First-principles data

Bi₃Mg₂Sb₃O₁₄ in P1, triclinic was studied in r²SCAN, where its V/N equals 13 Å3/atom.
Within GGA-PBEsol, TaCoAg in Cmcm, orthorhombic is found to have a V/N of 15 Å3/atom.
GaBrI₂ in P1̄, triclinic was studied in rVV10, where its V/N equals 38 Å3/atom.
Within r²SCAN, PbTeO₃ in P2₁/c, monoclinic is found to have a V/N of 19 Å3/atom. Experiment gives PbTeO3 (C2/c) a volume of 17.46 Å³/atom (295 K, diffraction).
Nb₄ZnSnC₂ in P6̄m2, hexagonal was studied in r²SCAN, where its V/N equals 15 Å3/atom.
NbV₃Ni₈ in Immm, orthorhombic was studied in CHGNet 0.3.0 (machine-learned potential), where its V/N equals 12 Å3/atom.
Within MS1, NaNdSe₂ in R3̄m, rhombohedral is found to have a V/N of 27 Å3/atom.
chalcopyrite AgInSe₂ was studied in PET-OMAD-S (machine-learned potential), where its V/N equals 27 Å3/atom. Experiment gives it a volume of 27.00 Å³/atom (diffraction).
Within r²SCAN, Ti9C2N4 in P-3c1 is found to have a V/N of 11 Å3/atom.
Ce₄CuIn₃ in P4/mmm, tetragonal was studied in PET-OMat-S (machine-learned potential), where its V/N equals 25 Å3/atom.
Within r2SCAN+rVV10, La3IrS2 in I4/mmm is found to have a V/N of 26 Å3/atom.
Within r2SCAN+U, BeNi₇Sn₈(BO₃)₁₆ in R3̄, rhombohedral is found to have a V/N of 9 Å3/atom.